Computed values

ABW-type LiZnPO4·H2O, (110) face, outermost layer H, subsurface O, half a layer of Li2H4, O, O, H and ZnPO2, from the bulk band edges
functional: r2SCAN meta-GGA
surface electron affinity (EA): 2.15 eV

Pr5B2C5 (P4/ncc, #130)
functional: r2SCAN meta-GGA
interband contribution to ε2 at 0.5 eV: 13
interband contribution to ε2 at 0.75 eV: 15
interband contribution to ε2 at 1 eV: 13
interband contribution to ε2 at 1.25 eV: 12
interband contribution to ε2 at 1.5 eV: 10
interband contribution to ε2 at 2 eV: 8.8

Sr8Ag (I4/mmm, #139)
functional: r2SCAN meta-GGA
mean Bader charge on strontium atoms: 0.29 e
mean Bader charge on silver atoms: -2.10 e

Li2CdSiSe4 (I-4, #82), -1.6% uniaxial strain along [100]
functional: r2SCAN meta-GGA
remark: without LO-TO splitting
highest-frequency Γ mode without LO–TO splitting: 412 1/cm

Sc2Zr3Pb2B8 (P-3m1, #164)
functional: r2SCAN meta-GGA
volume: 13.4 A^3/atom

Sr2Ag4ZnAl3 (P-4m2)
functional: r2SCAN meta-GGA
shortest Ag–Al distance: 2.62 Å
shortest Ag–Zn distance: 2.65 Å
shortest Sr–Zn distance: 3.47 Å

CaPd2Au5 (Pbam)
functional: r2SCAN meta-GGA
Ca 3d contribution to N(EF) in states per eV per Ca atom: 0.16
Pd 4d contribution to N(EF) in states per eV per Pd atom: 0.17
Au 5d contribution to N(EF) in states per eV per Au atom: 0.066

Cs3Rb2AtO6 (C2/m, #12)
functional: r2SCAN meta-GGA
volume: 22.2 A^3/atom

InGa4AsP4 (R3m)
functional: PET-OMat-S (machine-learned potential)
remark: without LO-TO splitting
highest-frequency Γ mode without LO–TO splitting: 366 1/cm

cubic Laves phase NbCo2, copper substituting for niobium (CuNb), 1 in 8
functional: HSEsol
average DOS within approximately ±0.4 eV of the Fermi level: 0.455 states/eV per atom
spin polarization around the Fermi energy: 5.10 %
M_tot per cell: 34.97 μ_B
largest on-site spin moment: 2.225 μ_B

K2NaYI6 (R3, #146)
functional: r²SCAN+SOC
ΔEf: -1.76 eV per atom

LaBi3Se6 (P21/m, #11), hydrogen interstitial defect (H(i))
functional: DD-RSH-CAM
(+/-) thermodynamic transition level above the valence band edge: 1.20 eV
(+/-) thermodynamic transition level below the conduction band edge: 0.39 eV

Mg4CuAu3 (R-3m, #166)
functional: r2SCAN meta-GGA
interband contribution to ε2 at 0.5 eV: 52
interband contribution to ε2 at 0.75 eV: 26
interband contribution to ε2 at 1 eV: 20
interband contribution to ε2 at 1.25 eV: 28
interband contribution to ε2 at 1.5 eV: 30
interband contribution to ε2 at 2 eV: 12

MoNiIrSi2 (P21/m, #11)
functional: r2SCAN meta-GGA
volume: 13.2 A^3/atom

Ti2Hf2O7 (C2/m, #12), on the lattice of Lu2Hf2O7
functional: MGGAC
largest on-site spin moment: 0.927 μ_B

La2GeCl2 (P-3m1, #164), temperature: 900, bands: hse06, carriers: electrons, doping: 19
functional: AMSET without the carriers' screening of phonons (r²SCAN's bands fitted to HSE06's, with spin-orbit coupling)
n-type carrier mobility at 900 K computed with AMSET: 15 cm2/V·s
electron mobility μe at 900 K along the second-highest-mobility axis (AMSET): 18 cm2/V·s
ratio of POP to total scattering rate for electrons in the pristine crystal at T = 900 K: 97 %
inverse electron lifetime due to polar phonons in the impurity-free crystal at 900 K: 273.9 per ps
μe (n = 10¹⁹ cm⁻³, 900 K, AMSET): 14 cm2/V·s
AMSET n-type conductivity at 900 K for n = 10¹⁹ cm⁻³: 24 S/cm

MnCrSb2O8 (Cmmm, #65), at 600 K
functional: r²SCAN+U
median free path of the heat carriers: 19 nm
median phonon group velocity (heat-carrying modes): 3.8 km/s
median lifetime of heat-carrying phonons: 5.1 ps

Ag3SbS4 (I-42m, #121)
functional: HSE06 hybrid DFT
magnetic moment: 0.00 μ_B/atom

InAsS3 (Cmc21, #36), native sulfur interstitial (S(i))
functional: r²SCAN+rVV10 with HSE06 band edges
(2+/0) thermodynamic transition level above the valence band edge: 0.50 eV
(2+/0) thermodynamic transition level below the conduction band edge: 0.99 eV
(0/2-) thermodynamic transition level above the valence band edge: 1.48 eV
(0/2-) thermodynamic transition level below the conduction band edge: 0.02 eV

CuGa2AsSe2 (I-4m2, #119), (001) face
functional: r2SCAN meta-GGA
specific surface energy: 0.35 J m-2

Li3PuSb2 (P-3m1)
functional: r2SCAN meta-GGA
centre of gravity of the occupied Sb 5p states with respect to the Fermi energy: -2.29 eV

iridium (P42/mnm, #136)
functional: r2SCAN meta-GGA
volume: 14.4 A^3/atom
measured: Ir (Fm-3m): volume 14.15 Å³/atom (diffraction)

tau-manganese aluminum (P4/mmm, #123)
functional: r2SCAN meta-GGA
450 nm reflectance: 46 %
550 nm reflectance: 48 %
633 nm reflectance: 53 %
650 nm reflectance: 54 %

Zr3O3N2 (Cmc21)
functional: r2SCAN meta-GGA
remark: signs depend on the cell's orientation
piezoelectric stress coefficient e15: 0.28 C/m²
piezoelectric stress coefficient e24: 0.08 C/m²
piezoelectric stress coefficient e31: 0.49 C/m²
piezoelectric stress coefficient e32: 0.21 C/m²
piezoelectric stress coefficient e33: 0.64 C/m²